crystal & space group & system & method & remark & result & lab value \\
\hline
La1 N4 Sr1 & #5 & - & DFT-r2SCAN & - & wavelength of the dip in reflectivity 390 nm; reflectivity at the bottom of the spectral dip 21 % & - \\
P63/mmc Hf(0001) on Pm-3m BaMoO3(111) & - & - & r²SCAN+rVV10 & - & work of separation 2.98 J/m²; minimum interfacial distance 2.10 angstrom; ΔΦ (film relative to the substrate) 0.48 eV & - \\
monolayer PtSeS stacked on monolayer Mo0.5W0.5Te2 & - & - & r²SCAN+rVV10 with HSE06 band edges & this method failed a lab check: barrier for holes & valence band offset (bottom layer relative to the top layer) 1.65 eV & - \\
Ca1 Sc2 & #129 & - & DFT-r2SCAN & - & CIELAB lightness 81; a* (CIELAB colour) -1; CIE b* 16; CIELAB chroma C* 16 & - \\
Ba5 O1 Se4 & #79 & - & r²SCAN+rVV10 & - & rms displacement of Ba along c at 298 K 0.111 angstrom; r.m.s. amplitude of thermal vibration of Ba transverse to the c-axis at T = 298 K 0.129 angstrom; rms displacement of O along c at 298 K 0.129 angstrom; r.m.s. amplitude of thermal vibration of O transverse to the c-axis at T = 298 K 0.218 angstrom; rms displacement of Se along c at 298 K 0.113 angstrom; r.m.s. amplitude of thermal vibration of Se transverse to the c-axis at T = 298 K 0.109 angstrom & - \\
Cl8 Mo2 N1 & #13 & - & DFT-HSE06 & - & computed band-gap energy 1.4 eV & - \\
ordered Cd0.5Zn0.5O & #156 & - & TPSS & doubtful: it includes the strain energy of another functional's geometry & E_f -1.2 eV per atom & - \\
Mn1 O6 Sb1 V1 (010) surface & #60 & terminated by 2 O over Mn, from the bulk band edges & DFT-HSE06 & - & E_vac − E_VBM 6.2 eV & - \\
CoSi (cobalt monosilicide) & #71 & +3.38% shear strain between [010] and [001] & DFT-r2SCAN & - & avg. NN distance rNN 2.279 angstrom; minimum first-shell coordination distance d_min of Si 2.279 angstrom; maximum first-shell Si–neighbour separation r_max 2.468 angstrom & - \\
CuGeO3 (copper germanate) & #161 & - & MACE-MPA-0 (machine-learned potential) & - & incompressibility 177 GPa & CuGeO3 (Pmma): bulk modulus 40 GPa (energy-dispersive synchrotron X-ray diffraction) \\
As2 Ga5 In1 P4 & #6 & Se replacing As (SeAs) (next to 2 Ga and 2 In), 1 in 4 & DFT-HSE06 & doubtful: the k-mesh, or the interpolation on it, may be too coarse & computed largest energy gap near the Fermi level 1.615 eV & - \\
Zn2SnGeSb4 & I-4 & - & SevenNet-l3i5 (machine-learned potential) & - & lowest optical-branch frequency at the BZ center (negative for an imaginary mode) 34.39 cm⁻¹ & - \\
LuTaO4 (lutetium tantalate) & #13 & - & PET-MAD-S 1.6 (machine-learned potential) & - & lowest optical-branch frequency at the BZ center (negative for an imaginary mode) 99.55 cm⁻¹ & - \\
O8 Se2 Tb1 V1 & #11 & - & DFT-r2SCAN & - & Bader partial charge averaged over Tb sites 2.31 e; Bader partial charge averaged over V sites 2.33 e; Bader partial charge averaged over Se sites 2.13 e; Bader partial charge averaged over O sites -1.11 e & - \\
Al1 Ga2 N4 Sc1 & #111 & -1.6% biaxial strain in the (100) plane & PBE0 & - & computed band-gap energy 4.6 eV & - \\
Ca1 Cs1 I6 U1 & #163 & - & r²SCAN+U & - & magnetic moment at the U site 2.87 Bohr magnetons & - \\
Ag2 Ba1 & #191 & - & DFT-r2SCAN & - & wavelength of the dip in reflectivity 400 nm; reflectivity at the bottom of the spectral dip 44 % & - \\
Ir3 Mg1 Sc2 & #65 & - & DFT-r2SCAN & - & ρλ along the worst axis 12.5 ×10⁻¹⁶ Ω m² & - \\
Mg2Cu & Fddd & - & rVV10 & - & V/N 18 Å3/atom & volume 18.22 Å³/atom (diffraction) \\
Au1 F5 Rb2 & #123 & - & DFT-HSE06 & - & computed lowest direct bandgap 2.15 eV; computed electronic band gap Eg with SOC included 2.21 eV; computed lowest direct energy gap with spin–orbit effects 2.21 eV & - \\
ordered Sc0.125Al0.875N & #8 & vacant Al site (VAl), site 2a at 0.51 0 0.01 & r²SCAN with HSE06 band edges & further charges may be stable & spectral width of the emission at T = 300 K (e⁻ capture, initial q = -2) 0.59 eV & - \\
Ag2 Br6 Cu1 Pb1 & #1 & - & r²SCAN+U+rVV10 & - & minimum Cu–Br interatomic distance 2.48 angstrom; minimum Ag–Br interatomic distance 2.70 angstrom; minimum Pb–Br interatomic distance 2.94 angstrom & - \\
garnet-type Ca3Zn3Te2O12 & - & neutral vacant Zn site (VZn), Zn-rich & DFT-r2SCAN & - & formation enthalpy 6.9 eV & - \\
Ag3 Sc2 Y3 & #71 & - & DFT-r2SCAN & - & real permittivity ε′ at 633 nm -4.6; imaginary dielectric function ε2(633 nm) 12 & - \\